Computed values

rhombohedral Sc3Ga2Al2N7 in R-3m, rhombohedral by GGA-PBEsol (remark: doubtful) => ε(0) 46.6
orthorhombic ZrMoSi4C6 in Pmm2, orthorhombic by r²SCAN+rVV10 => average DOS within approximately ±0.4 eV of the Fermi level 0.180 states/eV per atom
beta-Si3N4, Si-on-N antisite defect adjacent to the O interstitial by HSE06 (remark: Si_N–O_i(+3) can rearrange into a lower defect; the host may rearrange around Si_N–O_i(+3); Si_N–O_i can rearrange into a lower defect) => magnetic moment (q = +3) 0 Bohr magnetons
cubic NaIrTl2H6 in Fm-3m, cubic by r²SCAN => ρ_calc 7.84 g/cm³, cohesive energy of the solid 2.72 eV per atom
monoclinic VS3 in P21/m, monoclinic by r²SCAN+rVV10 => sliding energy barrier 1.80 meV/Å², interlayer slip barrier (harder-to-shear interface if there are two) 1.80 meV/Å²
CsCl-type PdLi by HSEsol => average volume per atom 12.7 A^3/atom; vs measured: volume 13.19 Å³/atom (diffraction)
monolayer W0.75Mo0.25Te2 stacked on monolayer HfSeS by r²SCAN+rVV10 (remark: unreliable, as it has next to no gap) => binding energy per unit area 15.5 meV/Å², interlayer distance 3.60 angstrom, interface dipole potential step -0.124 eV
Y2VTe5 in R-3m by r²SCAN+rVV10 => average volume per atom 31.6 A^3/atom
monoclinic K2AuCuS2 in C2/m, monoclinic by r²SCAN => lowest Γ-point phonon frequency excluding acoustic modes (imaginary reported as negative) 40.29 cm^-1, average high-frequency dielectric constant 4.536, orientationally averaged refractive index in the long-wavelength limit 2.130
orthorhombic-I ZrO2, Al substitutional on Zr by DD-RSH-CAM => charge-state transition level (2+/+) referenced to the VBM 1.73 eV, charge-state transition level (2+/+) under the CBM 4.56 eV, charge-state transition level (+/-) referenced to the VBM 2.28 eV, charge-state transition level (+/-) under the CBM 4.01 eV
orthorhombic NiRhPt2 in Cmmm, orthorhombic by r²SCAN => calculated bandgap energy 0.00 eV
tetragonal Cu2CdZnO4 in I-42m, tetragonal by r²SCAN => elastic stiffness constant C44 22.86 GPa, ν (Hill average) 0.357, longitudinal wave velocity of the polycrystalline aggregate 5.506 km/s, isotropic aggregate VS 2.598 km/s, Debye temperature from elastic constants 391.2 K
orthorhombic CaF2 by GGA-PBEsol => hole conductivity effective mass (directional harmonic mean) 2.153 m_0, Hill-averaged shear modulus GH 32.61 GPa, Hill Young's modulus EH 86.10 GPa, ν (Hill average) 0.320, longitudinal wave velocity of the polycrystalline aggregate 5.905 km/s, isotropic aggregate VS 3.036 km/s; vs measured: CaF2 (Fm-3m): Young's modulus 98.5 GPa (polycrystal, 298 K, Irtran 3, hot-pressed); CaF2 (fluorite, Fm-3m): Poisson's ratio 0.29 (isotropic polycrystal average), longitudinal speed of sound 6.674 km/s (295.5 K, Hill average of single-crystal constants, pulse ultrasonic), transverse speed of sound 3.664 km/s (298 K, Hill average of single-crystal constants, pulse ultrasonic); CaF2 (phase not stated): shear modulus 43.9 GPa (polycrystal, 195 K, Hill average computed from single-crystal elastic constants)
trigonal InGa3Te2S2 in P3m1, trigonal by HSE12s => calculated bandgap energy 0.65 eV
Cd0.625Zn0.375Se/Zn0.375Cd0.3125Mg0.3125S0.375Se0.625 heterojunction on a (001) InP substrate by HSE06 + SOC => conduction band offset (Zn0.375Cd0.3125Mg0.3125S0.375Se0.625 relative to Cd0.625Zn0.375Se) 0.453 eV, valence band offset (Cd0.625Zn0.375Se relative to Zn0.375Cd0.3125Mg0.3125S0.375Se0.625) 0.354 eV, calculated band gap Eg of Cd0.625Zn0.375Se 1.62 eV, calculated band gap Eg of Zn0.375Cd0.3125Mg0.3125S0.375Se0.625 2.43 eV
hexagonal Zr2Ir3Al in P63/mmc, hexagonal by r²SCAN => absorption cross section per unit volume of a small sphere in water from 400 to 700 nm 12 μm²/μm³, absorption cross section per unit volume of a small sphere in water from 700 to 1350 nm 3.8 μm²/μm³
monoclinic Rb3CuCd2Cl9 in C2/m, monoclinic by r²SCAN+U+rVV10 => average volume per atom 26.2 A^3/atom
monoclinic SbH3F8 in P21, monoclinic by r²SCAN+rVV10 => 5s orbital population per Sb atom (occupied states) 0.6, Sb 5s-band center vs. VBM (occupied states) -7.10 eV, 5p orbital population per Sb atom (occupied states) 0.8, Sb 5p-band center vs. VBM (occupied states) -3.79 eV, 1s orbital population per H atom (occupied states) 0.3, H 1s-band center vs. VBM (occupied states) -6.13 eV
monoclinic Al2Te3 in Cc, monoclinic, at 0.5 gigapascals by TPSSh => calculated bandgap energy 2.16 eV; vs measured: Al2Te3 (phase not stated) at ambient pressure: band gap 2.5 eV
Fd-3m C(111) on F-43m DyNiSb(110), fit 2 by r²SCAN+rVV10 => shortest interfacial contact distance 1.98 angstrom
orthorhombic Ba4CoTi2O10 in Cmce, orthorhombic by r²SCAN+U => electron effective mass along a 7.6 m_0
rhombohedral SrBi2Se4 (0001) in R-3m, rhombohedral, outermost layer Se, subsurface Bi, from the bulk band edges by HSE06 => E_vac − E_VBM 6.09 eV
tetragonal InAlB2Sb4 in I-42m, tetragonal by LAK => ΔEf 0.27 eV per atom
tetragonal V3Ga in P4/mmm, tetragonal by r²SCAN => bulk modulus B0 130 GPa